Computed values

Ti3Rh4In (Pmma) was studied in r2SCAN meta-GGA, where its atomic volume equals 15 Å³ per atom.
a Pt$_2$Si(100) (I4/mmm)/ZnSnAs$_2$(100) (I$\bar{4}$2d) junction was studied in r2SCAN+rVV10 (remark: this method failed a lab check: work of separation), where its work of interfacial separation equals 1.66 J m⁻².
MnIn2CrO6 (P1) was studied in r2SCAN+U, where its bulk modulus equals 179 GPa.
Within DD-RSH-CAM, a tellurium monovacancy (V$_{\mathrm{Te}}$) in In$_2$Te$_5$(I) (Cc, #9) (Wyckoff position 4a (0.49, 0.27, 0.74)) (remark: further charges may be stable) is found to have an E(0/+2) - E$_{VBM}$ of 0.10 eV, an E$_{CBM}$ - E(0/+2) of 1.43 eV, an E(-2/0) - E$_{VBM}$ of 1.13 eV and an E$_{CBM}$ - E(-2/0) of 0.41 eV.
MnFe$_6$Ga$_6$ (Immm, #71) was studied in r2SCAN meta-GGA, where its total magnetic moment per atom equals 1.3 μB/atom.
Platinum-site copper (Cu$_{\mathrm{Pt}}$) in RhPt$_2$ZnO$_6$ (Cmmm, #65) (sublattice concentration 1/6) was studied in GGA-PBEsol (remark: doubtful: the k-mesh, or the interpolation on it, may be too coarse), where its total spin moment per cell equals 0.498 Bohr magnetons and its maximum atom-resolved spin moment equals 0.384 Bohr magnetons.
Within r2SCAN+rVV10, Ba2HfO4 (I4/mmm) is found to have a calculated direct gap E$_g$^dir of 3.96 eV.
Within r2SCAN meta-GGA, MgHgS$_2$ (R3m, #160) (at a temperature of 300 K) is found to have a wavenumber below which vibrational modes carry 50% of the heat current of 101 cm-1 and a wavenumber below which vibrational modes carry 90% of the heat current of 148 cm-1.
Co2TaGa (Fm-3m) (u: 7.3, j: 1.25, double counting: fixed, bands: r2scan, kelvin: 600) was studied in r2SCAN+DMFT at 600 K with U = 7.3 eV, J = 1.25 eV and a fixed double counting, paramagnetic, where its DMFT bandgap E$_g$ in the PM phase equals 0.0 eV, its maximum persistent local moment μ$_{loc}$ (one Cartesian component, paramagnetic DMFT) equals 0.59 Bohr magnetons and its maximum DMFT instantaneous local moment √⟨m_z²⟩ equals 1.506 Bohr magnetons.
Within GGA-PBEsol, Sc$_3$Nb$_4$C$_3$N$_4$ (R$\bar{3}$m, #166) is found to have an atomic volume of 11 Å³ per atom.
LaMg$_2$PtGa (I4mm, #107) was studied in r2SCAN meta-GGA, where its average Bader volume of La equals 23.4 Å3, its average Bader volume of Mg equals 7.5 Å3, its average Bader volume of Pt equals 38.4 Å3 and its average Bader volume of Ga equals 34.0 Å3.
Zr$_3$Fe$_2$Si$_3$ (Cmcm, #63) was studied in r2SCAN meta-GGA (remark: the magnetic order is undecided), where its highest magnetic moment on any atom equals 2.05 Bohr magnetons, its magnetization equals 0.00 T, its magnitude of the spin polarisation P at the Fermi energy equals 0.00 % and its magnetic energy difference ΔE = E$_{other}$ − E$_{FM}$ (lowest-energy other order) equals -2 meV per magnetic atom.
Mg$_4$Pd$_2$Sn$_3$ (C2/m, #12) was studied in r2SCAN meta-GGA, where its real part of the relative permittivity at 633 nm equals -6.9 and its imaginary part of the dielectric constant at a wavelength of 633 nm equals 18.
Within r2SCAN+rVV10 shifted to the HSE06 gap, PtSeO$_3$ (C2/m, #12) is found to have a calculated blueshift of the absorption onset from the bandgap of 0.79 eV, a photon energy hν at the 10 per micron onset of direct absorption of 3.52 eV, a 589 nm absorption coefficient due to k-conserving transitions of 0.00 per μm and a photovoltaic efficiency limit of a 0.5 μm film from direct optical transitions of 5.3 %.
CsSnSeS2 (P-1) was studied in r2SCAN+rVV10 shifted to the HSE06 gap, where its calculated blueshift of the absorption onset from the bandgap equals 0.27 eV, its photon energy hν at the 10 per micron onset of direct absorption equals 3.20 eV, its 589 nm absorption coefficient due to k-conserving transitions equals 0.00 per μm and its photovoltaic efficiency limit of a 0.5 μm film from direct optical transitions equals 7.2 %.
Within r2SCAN+rVV10 with HSE06 band edges, W(110)/corundum-structured Al$_2$O$_3$(01$\bar{1}$2) is found to have an electron Schottky barrier of 3.86 eV. Experiment gives W on Al2O3 a Schottky barrier for electrons of 3.9 eV (film, STM hot-electron injection).
YbNiH$_3$ (Pm$\bar{3}$m, #221) was studied in r2SCAN meta-GGA, where its ε$_2$^inter(3 eV) equals 7.3 and its ε$_2$^inter(5 eV) equals 5.0.
Within r2SCAN meta-GGA, BaSrNi$_4$Sn$_2$ (P$\bar{6}$m2, #187) is found to have a Drude plasma energy ħΩ_p of 4.63 eV, a √⟨v_F²⟩ of 5.37 ×10⁵ m/s, a λ × ρ$_0$ of 13.2 ×10⁻¹⁶ Ω m², a min. plasma freq. of 1.08 eV, a ħω_p (max) of 5.62 eV and a product of resistivity and electron mean free path along the most favourable axis of 9.05 ×10⁻¹⁶ Ω m².
Within r2SCAN+U+rVV10 shifted to the HSE06 gap, trigonal VSnTlI6 (P312) is found to have a calculated blueshift of the absorption onset from the bandgap of 0.19 eV, a photon energy hν at the 10 per micron onset of direct absorption of 0.80 eV, a 589 nm absorption coefficient due to k-conserving transitions of 2.9 per μm and a photovoltaic efficiency limit of a 0.5 μm film from direct optical transitions of 14.8 %.
Pb$_3$SnS$_4$ (C2/m, #12) was studied in r2SCAN meta-GGA, where its atomic volume equals 26 Å³ per atom.
CaAl2Si2-type BaCd$_2$As$_2$(0001) (top layer Cd, then As, from the bulk band edges) was studied in HSE06 hybrid DFT, where its surface IP equals 4.4 eV.
Sr$_2$Ag$_3$In (Cm, #8) was studied in r2SCAN meta-GGA, where its partial DOS of Sr 4d states at E$_F$ per eV and Sr atom equals 0.64, its partial DOS of Ag 4d states at E$_F$ per eV and Ag atom equals 0.044, its partial DOS of In 5s states at E$_F$ per eV and In atom equals 0.042 and its partial DOS of In 5p states at E$_F$ per eV and In atom equals 1.44.
Within the Hubbard-I limit (on PBEsol, with multiplets scaled to measurement), NdCd$_6$ (P4/mmm, #123) is found to have a f-ion valence in the Hubbard-I approximation of 3 and a VB → f electron transfer energy in the Hubbard-I limit of 2.0 eV.
brannerite-type CdV$_2$O$_6$ (at a temperature of 600 K) was studied in r2SCAN meta-GGA, where its κ$_L$ along a in a single 100 nm grain equals 1.7 W/m·K, its lattice contribution to the thermal conductivity along b within one grain of size 100 nm equals 3.8 W/m·K and its grain-interior phonon thermal conductivity parallel to c at 100 nm grain size equals 1.8 W/m·K.